* CsIOF₄ in Pnma, electrons as charge carriers: HSE06 with spin–orbit coupling (remark: The electrons are so heavy that they may hop rather than move in bands, which the calculation assumes) maximum PF/τ at room temperature 7.8 ×10¹⁰ W/(m K² s), maximum PF/τ at 600 K 10 ×10¹⁰ W/(m K² s), maximum PF/τ at 900 K 9.8 ×10¹⁰ W/(m K² s)
* C₂₆H₁₆O₂ in P2₁/c, +3% biaxial strain in the (010) plane: r²SCAN+D3(BJ) a-axis length 18.17 Å, unit cell dimension b 7.186 Å, length of lattice vector c 6.747 Å, crystal density 1.373 g/cm³, mean nearest-neighbor separation 1.164 Å, distance from carbon to the closest atom in its first coordination shell 1.077 Å [expt.: C26H16O2 (P21/c): a = 17.914, b = 7.661, c = 6.658 Å (single crystal, 296 K, single-crystal X-ray diffraction, on the paper's own axes)]
* Sc₆TeO₁₂ in R-3: DFT-r2SCAN highest phonon frequency ω_max 767 cm-1, ωLO,max at Γ 767 cm-1, average phonon frequency ⟨ω⟩ 387 cm-1, Debye temperature ΘD based on the mean phonon frequency ⟨ω⟩ 742 K, maximum phonon gap 11 cm-1, zero-point energy 71.9 meV per atom
* Y₂AgGa in Fm-3m: DFT-r2SCAN imaginary part of the interband dielectric function at 0.5 eV 24, imaginary part of the interband dielectric function at 0.75 eV 47, imaginary part of the interband dielectric function at 1 eV 22, imaginary part of the interband dielectric function at 1.25 eV 20, imaginary part of the interband dielectric function at 1.5 eV 24, imaginary part of the interband dielectric function at 2 eV 15
* fluorite calcium fluoride, vacancy on the fluorine sublattice: DFT-HSE06 (remark: shallow levels aren't counted) maximum stable charge 1 e, min. stable charge state -1 e
* Y4NiSeS2 in P2/m: DFT-r2SCAN atomic volume 22.2 Å3/atom
* LuHf4N5 in R-3m: DFT-r2SCAN bulk modulus B0 263 GPa
* B₄P₃Sb in I-42m: GFN1-xTB (tight binding) atomic volume 13.0 Å3/atom